{"formula": "Ho3Mn3Ga2Si (P-62m, Z = 1, diffraction)", "source": "measured", "unit cell volume [Å³]": 177}
{"formula": "Nb3Cl8 (hexagonal, P-3m1, Z = 2)", "source": "measured", "unit cell volume [Å³]": 483.2}
{"formula": "MgGa (I41/a, 32 atoms per cell, diffraction)", "source": "measured", "unit cell volume [Å³]": 613.2}
{"formula": "Ni3Al (L1_2, Pm-3m, 4 atoms per cell)", "source": "measured", "unit cell volume [Å³]": 45.35}
{"formula": "In2P2O7 (P21/c, 44 atoms per cell, diffraction)", "source": "measured", "unit cell volume [Å³]": 639.9}
{"formula": "TeH3CCl3 (P21/c, 32 atoms per cell, diffraction)", "source": "measured", "unit cell volume [Å³]": 603}
{"formula": "CeTiGe (P4/nmm, Z = 2, powder X-ray diffraction)", "source": "measured", "unit cell volume [Å³]": 134.8}
{"formula": "Ta (bcc, Im-3m, 2 atoms per cell, 293 K)", "source": "measured", "unit cell volume [Å³]": 36}
{"formula": "LiGa2Pt (Fm-3m, Z = 4, diffraction)", "source": "measured", "unit cell volume [Å³]": 222}
{"formula": "Gd3Fe5O12 (Ia-3d, Z = 8, diffraction)", "source": "measured", "unit cell volume [Å³]": 1925}
{"formula": "YbCuSi (P63/mmc, 6 atoms per cell, diffraction)", "source": "measured", "unit cell volume [Å³]": 105.6}
{"formula": "LiNiPO4 (Pnma, Z = 4, diffraction)", "source": "measured", "unit cell volume [Å³]": 274.6}
{"formula": "RbNa2B6BrO10 (Pnma, 80 atoms per cell, 296 K, diffraction)", "source": "measured", "unit cell volume [Å³]": 1030}
{"formula": "EuHg (Pm-3m, Z = 1, diffraction)", "source": "measured", "unit cell volume [Å³]": 58.41}
{"formula": "Mg3N2 (Mn2O3 type, Ia-3, Z = 16)", "source": "measured", "unit cell volume [Å³]": 970.3}
{"formula": "Pu (δ, fcc, Fm-3m, 4 atoms per cell, above 320 C)", "source": "measured", "unit cell volume [Å³]": 99.71}
{"formula": "Rb2P3Se6 (Pca21, Z = 8, diffraction)", "source": "measured", "unit cell volume [Å³]": 2637}
{"formula": "Ni2TiAl (L2_1 (Heusler), Fm-3m, 16 atoms per cell)", "source": "measured", "unit cell volume [Å³]": 200.2}
{"formula": "CaAl2Si2H4O10 (Cmcm, Z = 4, 295 K, diffraction)", "source": "measured", "unit cell volume [Å³]": 674.7}
{"formula": "CsAg5Se3 (P42/mnm, Z = 4, single crystal, single-crystal X-ray diffraction)", "source": "measured", "unit cell volume [Å³]": 874.6}
{"formula": "NbPt2 (Immm, 6 atoms per cell, diffraction)", "source": "measured", "unit cell volume [Å³]": 93.61}
{"formula": "Hg2TeO3 (Pma2, 12 atoms per cell, diffraction)", "source": "measured", "unit cell volume [Å³]": 236.2}
{"formula": "HoNi2Al3 (HoNi2.6Ga2.4 type, P6/mmm, Z = 3)", "source": "measured", "unit cell volume [Å³]": 285.5}
{"formula": "BaNdFe2O5 (P4/mmm, Z = 1, diffraction)", "source": "measured", "unit cell volume [Å³]": 120.2}
{"formula": "BaFe(CO3)2 (R-3m, hexagonal axes, Z = 3, X-ray diffraction)", "source": "measured", "unit cell volume [Å³]": 377.8}
{"formula": "K2PtBr6 (K2PtCl6 type, Fm-3m, 36 atoms per cell)", "source": "measured", "unit cell volume [Å³]": 1091}
{"formula": "ErPO4 (zircon, I41/amd, 24 atoms per cell)", "source": "measured", "unit cell volume [Å³]": 282.9}
{"formula": "LiAlGe (MgAgAs type, F-43m, Z = 4)", "source": "measured", "unit cell volume [Å³]": 213.5}
{"formula": "MgV2O4 (Fd-3m, Z = 8)", "source": "measured", "unit cell volume [Å³]": 596.9}
{"formula": "ZnO (rock salt, Fm-3m, 8 atoms per cell, 298 K, high-pressure phase, extrapolated to zero pressure, high-pressure X-ray diffraction)", "source": "measured", "unit cell volume [Å³]": 77.85}
{"formula": "EuMo6S8 (R-3, hexagonal axes, 45 atoms per cell, 112 K, diffraction)", "source": "measured", "unit cell volume [Å³]": 837.8}
{"formula": "ZrGa3 (tetragonal, I4/mmm, 16 atoms per cell)", "source": "measured", "unit cell volume [Å³]": 274.5}